Calculated properties

Crystal	Symmetry	System	Functional	Remark	Result	measured
orthorhombic SrCuO2	-	-	r2SCAN shifted to the HSE06 gap	-	refractive index along the a axis at 589 nm 1.83; real part of the refractive index for E ∥ b at 589 nm 2.03; refractive index n in the crystallographic c direction at λ = 589 nm 2.89	-
Sc2Te3	Fddd	(100) in-plane biaxial strain of +1.5%	HSE06	-	V/N 30.7 Å³ per atom	unstrained Sc2Te3 (Fddd): volume = 29.41 Å³/atom (298 K, diffraction)
CaNi2Ga	R-3m	-	r2SCAN	-	nearest-neighbour Ni–Ga distance 2.39 Å; nearest-neighbour Ca–Ni distance 2.76 Å	-
Ba(NH3)(BH4)2	Pnma	-	r2SCAN	-	number of electrons in occupied 5p states per Ba atom 6.0; normalized first moment of the occupied Ba 5p projected density of states about the VBM -10.35 eV; number of electrons in occupied 2p states per B atom 2.9; normalized first moment of the occupied B 2p projected density of states about the VBM -1.04 eV; number of electrons in occupied 2p states per N atom 4.4; normalized first moment of the occupied N 2p projected density of states about the VBM -3.23 eV	-
CuAu-I ordered In0.5Ga0.5As	P-4m2	silicon atom occupying an indium lattice site next to the arsenic vacancy, alloy in an ordered configuration	HSE06	the host may rearrange around Si_In–v_As(0); shallow levels aren't counted	lowest stable charge state q_min 0 e	-
Na3NpGe2Te6	C2/m	-	r2SCAN+rVV10	-	⟨q_Bader⟩(Na) 0.84 e; ⟨q_Bader⟩(Np) 1.68 e; ⟨q_Bader⟩(Ge) 0.54 e; ⟨q_Bader⟩(Te) -0.88 e	-
ZrCo4Pd	F-43m	-	r2SCAN	-	bare Drude plasma energy 3.41 eV; lowest plasmon excitation energy 9.45 eV; −ε′/ε″ (633 nm) 0.24; αs (opaque sample) 37 %; visible transmittance T_vis at a film thickness of 10 nm 22 %; average interband dielectric loss factor ε″ over the 800–2500 nm band 54	-
Sr2CuO4	I4/mmm	-	r2SCAN	-	V/N 13.0 Å³ per atom	-
SbS24I3	R3m	-	HSE06	-	calculated lowest direct bandgap 3.21 eV; calculated Eg^SOC 3.11 eV; calculated lowest direct bandgap including spin-orbit interaction 3.13 eV	band gap = 2.52 eV
HgSb2Se2Cl2	C2/m	-	r2SCAN+rVV10	-	formation energy from the elements -0.52 eV atom⁻¹	-
ZrNbAl6	P4/mmm	-	r2SCAN	-	ratio of absorption cross-section to particle volume for a small sphere suspended in water at wavelengths of 400 to 700 nm 7.8 μm²/μm³; ratio of absorption cross-section to particle volume for a small sphere suspended in water at wavelengths of 700 to 1350 nm 3.7 μm²/μm³	-
TiNiRhGa	F-43m	-	r2SCAN	-	ε1 at 633 nm 7.7; imaginary part of the dielectric constant at a wavelength of 633 nm 21	-
Sc2ZrRu3	P4/mmm	-	r2SCAN	-	absorptive part of the interband relative permittivity at 0.5 eV 29; absorptive part of the interband relative permittivity at 0.75 eV 17; absorptive part of the interband relative permittivity at 1 eV 5.4; absorptive part of the interband relative permittivity at 1.25 eV 4.3; absorptive part of the interband relative permittivity at 1.5 eV 11; absorptive part of the interband relative permittivity at 2 eV 17	-
BaRh2(P2O7)2	P-1	(010) surface, ending in half a plane of Ba over O, from the bulk band edges	HSE06	-	surface EA 2.62 eV	-
Ba5Mg4Zn4	I4/m	-	r2SCAN	-	C11 35.0 GPa; C12 17.9 GPa; C13 14.7 GPa; C33 44.4 GPa; C44 13.9 GPa; C66 15.4 GPa	-
MnPd2F8	C2/c	-	r2SCAN+U	-	average Bader volume per Mn atom 8.9 Å3; average Bader volume per Pd atom 13.3 Å3; average Bader volume per F atom 14.0 Å3	-
RbRuH2Cl8	P-1	-	HSE06	-	calculated energy band gap 1.94 eV	-
CoCu7	Fm-3m	-	r2SCAN	-	number of electrons in occupied 3d states per Co atom 7.8; occupied Co 3d band center relative to the Fermi level -2.54 eV; number of electrons in occupied 3d states per Cu atom 9.8; occupied Cu 3d band center relative to the Fermi level -3.01 eV	-
NaCdF3	R3c	-	r2SCAN	-	median energy of optical excitations 12.83 eV	-
Hf2FeCu3Al2	P3m1	-	r2SCAN	metallic, and in good metals electrons carry most of the heat	B/G 1.83; longitudinal speed of sound 5.17 km s⁻¹; S-wave velocity VS 2.91 km s⁻¹; Debye velocity 3.23 km s⁻¹; characteristic Debye temperature Θ 391 K; theoretical minimum κL 1.0 W/m-K	-
C10H8BiCl3N2	P-1	-	r2SCAN+rVV10	-	shear modulus μ 8.5 GPa; Young's modulus E 22.2 GPa; Poisson coefficient 0.31; calculated density 2.51 g/cm3; hydrostatic bulk modulus 13.4 GPa; universal anisotropy index (5G_V/GR + KV/KR − 6) 18	-
C11H8ClN5O7	P-1	-	HSE06	-	calculated lowest direct bandgap 2.47 eV; calculated Eg^SOC 2.47 eV	-
Mg2In2O5	R3m	+3% uniaxial deformation along [0001]	DD-r2SCANH	-	calculated energy band gap 4.15 eV	-
NiPdSe	Pnma	-	r2SCAN	-	Vzz(Ni) -2.62 ×10²¹ V/m²; nickel electric field gradient (EFG) asymmetry parameter 0.30; absolute value of eQV_zz/h at the nickel nucleus 10.3 MHz; highest Ni NQR frequency 5.21 MHz; Vzz(Se) 6.31 ×10²¹ V/m²; selenium electric field gradient (EFG) asymmetry parameter 0.13	-